r2SCAN gives La2NiPd in P21/m an interband ε2 (3 eV) of 12 and an interband ε2 (5 eV) of 6.8.

r²SCAN + SOC gives monoclinic Ag2 Hg1 S1 Sn1 Te3 in Cm, monoclinic (remark: The undoped crystal's own electrons and holes change the coefficient by 10 μV/K or more up to 10¹⁸ per cm³ at 300 K, up to 10¹⁹ at 600 K and up to 10²⁰ at 900 K, and the second set's often at heavier doping and lower temperature too. Those values, of which some even have their sign reversed, hang on the gap, and on giving electrons and holes the same relaxation time. r2SCAN usually makes a gap too narrow. HSE06 gives these bands a gap of 0.43 eV) a undoped Seebeck coefficient with scattering by density of states (300 K) of -248 μV/K, a undoped Seebeck coefficient with scattering by density of states (600 K) of -149 μV/K and a undoped Seebeck coefficient with scattering by density of states (900 K) of -120 μV/K.

r2SCAN gives Ba2Pd3CuSn4 in P-4m2 a states at the Fermi level of 0.50 per eV per atom.

a learned potential predicts that amorphous Sb23Si18Ge12Te26.3Se20.7 has a density of 4.707 g/cm³, a number density of 30.916 atoms/nm³ and a mean coordination of 2.959.

r2SCAN gives Cu at infinite dilution in tetragonal yttrium nickel arsenide YNi4As2 in P42/mnm, tetragonal (remark: it replaces Ni) a heat of solution at saturation of 0.31 eV and a change of volume of 2.1 Å³ per solute atom.

r2SCAN predicts that monoclinic strontium nickel sulfide SrNi2S4 in P21/m, monoclinic has a hole mass (along b) of 3.5 m_e, a hole mass (at 14° from the normal to the bc plane) of 3.9 m_e and a hole mass (at 14° from c) of 6.0 m_e.

r2SCAN predicts that rhombohedral thallium yttrium sulfide TlYS2 in R-3m, rhombohedral has a formation energy of -1.74 eV/atom.

r²SCAN+U predicts that orthorhombic strontium tin vanadium oxide Sr4Sn3VO12 in Fmmm, orthorhombic has a nearest neighbours (V–O) of 1.94 Å, a nearest neighbours (Sn–O) of 2.00 Å and a nearest neighbours (Sr–O) of 2.83 Å.

r2SCAN predicts that orthorhombic intermetallic Ti4Mn3Cu in Pmmm, orthorhombic has a magnetisation of 0.31 T and a spin polarisation at Fermi level of -39 %.

HSE06 + SOC gives p-type conduction in orthorhombic bismuth scandium oxide Bi3ScO7 in C2221, orthorhombic a Seebeck coefficient at 300 K (doping 1e+18 per cm³) of -111 μV/K, a Seebeck coefficient at 300 K (doping 1e+19 per cm³) of 182 μV/K, a Seebeck coefficient at 300 K (doping 1e+20 per cm³) of 128 μV/K and a Seebeck coefficient at 300 K (doping 1e+21 per cm³) of 83 μV/K.

r²SCAN+rVV10 predicts that C12H12BBrCdN8 in P4/n has a hole mass (in the ab plane) of 32 m_e and a hole mass (along c) of 2.8 m_e.

PBE+U gives monoclinic bismuth iron molybdate (remark: in its own antiferromagnetic order) a magnetic moment of 0.00 μB/atom.

r²SCAN with HSE06 band edges gives La(i) in monoclinic C1 Cl1 La1 N2 in P21/m, monoclinic a zero phonon line (hole capture at charge +2) of 2.90 eV, a relaxation energy (hole capture at charge +2) of 0.50 eV, a mean phonon energy (hole capture at charge +2) of 59 meV, a lower bound on the Huang Rhys factor (hole capture at charge +2) of 8.5, a classical barrier to nonradiative capture (hole capture at charge +2) of 2.90 eV and an emission peak if radiative (hole capture at charge +2) of 2.40 eV.

r2SCAN gives orthorhombic zirconium titanium zinc nitride ZrTiZnN in Cmcm, orthorhombic an absorption of a small sphere in water (400 to 700 nm) of 16 μm²/μm³ and an absorption of a small sphere in water (700 to 1350 nm) of 5.2 μm²/μm³.

r²SCAN+rVV10 gives tetragonal intermetallic Ba2CuAu3Bi4 in P-4m2, tetragonal a permittivity at 633 nm (ε1) of 2.7 and a permittivity at 633 nm (ε2) of 18.

r2SCAN gives triclinic TlC3H2Se in P-1, triclinic an electron effective mass of 0.68 m_e.

r²SCANh gives monoclinic As1 Ca4 Cl5 in C2/m, monoclinic an electronic permittivity of 3.27, a lowest optical vibration at Γ of 59 cm⁻¹ and a highest vibration at Γ, with the longitudinal shift of 299 cm⁻¹.

r²SCAN+rVV10 shifted to the HSE06 gap predicts that hexagonal Am2 At1 Br3 in P63mc, hexagonal has a theoretical onset above band gap of 0.09 eV, an onset of direct absorption at 10 per μm of 2.19 eV, a direct absorption at 589 nm of 7.4 per μm and an efficiency of an ideal solar cell 0.5 μm thick by direct absorption of 22.7 %.

r²SCAN+U and HSE06 predicts that orthorhombic B1 F1 Mn2 O3 in Pnma, orthorhombic has an electronic permittivity of 3.03, an ionic permittivity of 7.42, a refractive index of 1.74, a birefringence of 0.057, a reflectance below the gap of 0.073 and an electronic polarisability of 7.43 Å³ per formula unit.

r2SCAN predicts that rhombohedral lanthanum platinum aluminum silicide La2PtAl6Si4 in R-3m, rhombohedral has a theoretical band gap of 0.00 eV.

HSE06 gives the Ta(W)–C(S) center in tungstenite (tungsten(IV) sulfide) in P63/mmc, hexagonal (remark: shallow levels aren't counted) a highest stable charge of -1 e and a lowest stable charge of -2 e.

r²SCAN+rVV10 predicts that Ru(Ag) in tetragonal silver aluminum ditelluride (AgAlTe2) in I-42d, tetragonal (1/8 substitution) has a theoretical widest gap near the Fermi level of 1.050 eV and a theoretical gap between filled and empty levels of 1.050 eV. When undoped AgAlTe2 (chalcopyrite, I-42d) is measured, the band gap is 2.27 eV (direct).

rVV10 gives α-diarsenic tritelluride (biaxially strained by +2% in the (001) plane, cell otherwise fixed) (remark: without LO-TO splitting) a highest zone-center phonon of 180 cm-1. Experimentally, unstrained As2Te3 (alpha, monoclinic, C2/m) has a highest zone-centre phonon of 200 cm⁻¹ (powder, 300 K, Raman spectroscopy).

r2SCAN gives tetragonal intermetallic Ba3Ag in P4/mmm, tetragonal a bulk over shear modulus of 1.69, a longitudinal sound speed of 2.34 km/s, a transverse sound speed of 1.34 km/s, a mean sound speed of 1.49 km/s, a Debye temperature of 121 K and a minimum lattice thermal conductivity of 0.21 W/(m K).

r²SCAN+U gives cubic francium sodium iron fluoride Fr2NaFeF6 in Fm-3m, cubic a field gradient Vzz (Fr) of 0.00 ×10²¹ V/m², a field gradient Vzz (Na) of 0.00 ×10²¹ V/m², a field gradient Vzz (Fe) of 0.00 ×10²¹ V/m², a field gradient Vzz (F) of 7.30 ×10²¹ V/m² and a field gradient's asymmetry (F) of 0.00.

r2SCAN predicts that orthorhombic potassium lithium barium hydride KLiBaH4 in Cmcm, orthorhombic has a mean Bader charge (K) of 0.78 e, a mean Bader charge (Li) of 0.87 e, a mean Bader charge (Ba) of 1.40 e and a mean Bader charge (H) of -0.76 e.

r²SCAN+U gives monoclinic rubidium uranium niobium oxide Rb2U3NbO12 in C2/m, monoclinic a field gradient Vzz (Rb) of -0.62 ×10²¹ V/m², a field gradient's asymmetry (Rb) of 0.52, a quadrupole coupling size (Rb) of 1.99 MHz, a highest NQR line (Rb) of 1.04 MHz, a field gradient Vzz (Nb) of -2.58 ×10²¹ V/m² and a field gradient's asymmetry (Nb) of 0.02.

r²SCAN+rVV10 gives Na2U3S8 in C2/m an other spins edge below the valence band top of 0.86 eV and an other spins edge above the conduction band bottom of 0.28 eV.

strained cells' stresses (r²SCAN) predicts that monoclinic ordered Mg0.25Cd0.5Zn0.25Sb in Pc, monoclinic (temperature: 600, bands: hse06, carriers: holes, doping: 19) has a longitudinal modulus, as AMSET was given it of 78 GPa.

r²SCAN shifted to the HSE06 gap predicts that orthorhombic ordered Mg0.5Zn0.5S in Pna21, orthorhombic has a refractive index at long wavelengths of 2.12, an electronic permittivity of 4.48, a refractive index at 589 nm of 2.19, a birefringence at long wavelengths of 0.014, a birefringence at 589 nm of 0.016 and a Abbe number of 23.

PBEsol gives Nb9AsO25 in P4/n (+3% uniaxial strain along [110]) a hole mass (harmonic mean over directions) of 3.349 m_e, an energy relative to the unstrained cell of 7.549 meV/atom and a uniaxial stress, positive in tension of 5.918 GPa.

r2SCAN gives triclinic palladium bismuth selenide Pd8BiSe2 in P-1, triclinic a mean Bader charge (Pd) of -0.06 e, a mean Bader charge (Bi) of 0.66 e and a mean Bader charge (Se) of -0.11 e.